Calculated properties

Sr2FeNpO6 (strontium iron neptunium oxide) (P21/c, monoclinic) by r²SCAN+U => bulk modulus 122 GPa
ordered LaPdSb0.5As0.5 (P-6m2, hexagonal) by r²SCAN => bulk modulus 90 GPa
LiPF6 (R-3) by r²SCAN+rVV10 => bulk modulus 30 GPa
Ta-Ni-Sn compound Ta6NiSn2 (P-62m, hexagonal) by r²SCAN => bulk modulus 185 GPa
europium hydride bromide (P4/nmm, tetragonal) by r²SCAN => bulk modulus 38 GPa
Ag2MgInS4 (silver magnesium indium sulfide) (I-4, tetragonal) by r²SCAN => bulk modulus 59 GPa
BiScS2 (bismuth scandium sulfide) (R-3m, rhombohedral) by r²SCAN => bulk modulus 66 GPa
Ni2P2O7 (C2/m) by r²SCAN+U => bulk modulus 150 GPa
AlGaMgTe2Se2 (C2, monoclinic) by r²SCAN+rVV10 => bulk modulus 36 GPa
LaTiSbO6 (P312) by r²SCAN => bulk modulus 145 GPa
Nb9Zn3Ga2C4 (niobium zinc gallium carbide) (P-6m2, hexagonal) by r²SCAN => bulk modulus 172 GPa
KNbO(P2O7) (P21/c) by r²SCAN => bulk modulus 33 GPa
YAl2Si2 (yttrium aluminum silicide) (P-3m1, trigonal) by r²SCAN => bulk modulus 83 GPa
CaAsP2 (P-1, triclinic) by PET-OMAD-S (machine-learned potential) => bulk modulus 51 GPa
Sr3MoO6 (strontium molybdenum oxide) (C2/m, monoclinic) by r²SCAN => bulk modulus 113 GPa
CsZnP (P-6m2) by r²SCAN => bulk modulus 38 GPa
MgAg5In2 (I4/mmm) by r²SCAN => bulk modulus 83 GPa
ordered CdTe0.8S0.2 (R3m, rhombohedral) by r²SCAN+rVV10 => bulk modulus 45 GPa
Nb2Mn3Si (niobium manganese silicide) (P63/mmc, hexagonal) by r²SCAN => bulk modulus 180 GPa
claudetite (arsenic trioxide) by r²SCAN+rVV10 => bulk modulus 22 GPa [experiment: bulk modulus = 21 GPa (synchrotron powder diffraction in helium to 30 GPa)]
IrLa8As3Te4 (R-3m, rhombohedral) by r²SCAN+rVV10 => bulk modulus 61 GPa
ZrPt2Si2 (zirconium platinum silicide) (P4/nmm, tetragonal) by r²SCAN => bulk modulus 191 GPa
SrRhZn (P4/nmm) by PET-MAD-S 1.6 (machine-learned potential) => bulk modulus 45 GPa
Mg2Cd4ZnS7 (magnesium cadmium zinc sulfide) (R3m, rhombohedral) by PBEsol => bulk modulus 62 GPa
ordered Ga0.5Al0.5P (Pna21, orthorhombic) by r²SCAN => bulk modulus 89 GPa
MgInF3 (magnesium indium fluoride) (C2/m, monoclinic) by r²SCAN+rVV10 => bulk modulus 25 GPa
SrZn2GaGe (strontium zinc gallium germanide) (I4mm, tetragonal) by r²SCAN => bulk modulus 63 GPa
MgOs2O6 (C2/m) by r²SCAN => bulk modulus 157 GPa
Sr3TiMoO7 (strontium titanium molybdenum oxide) (Imm2, orthorhombic) by r²SCAN+U => bulk modulus 152 GPa
CaNiPb3 (Pm-3m) by r²SCAN => bulk modulus 51 GPa
Pb3SrO4 (lead strontium oxide) (Cmmm, orthorhombic) by optB88-vdW => bulk modulus 96 GPa
Ta3V10S24 (tantalum vanadium sulfide) (Cm, monoclinic) by r²SCAN => bulk modulus 43 GPa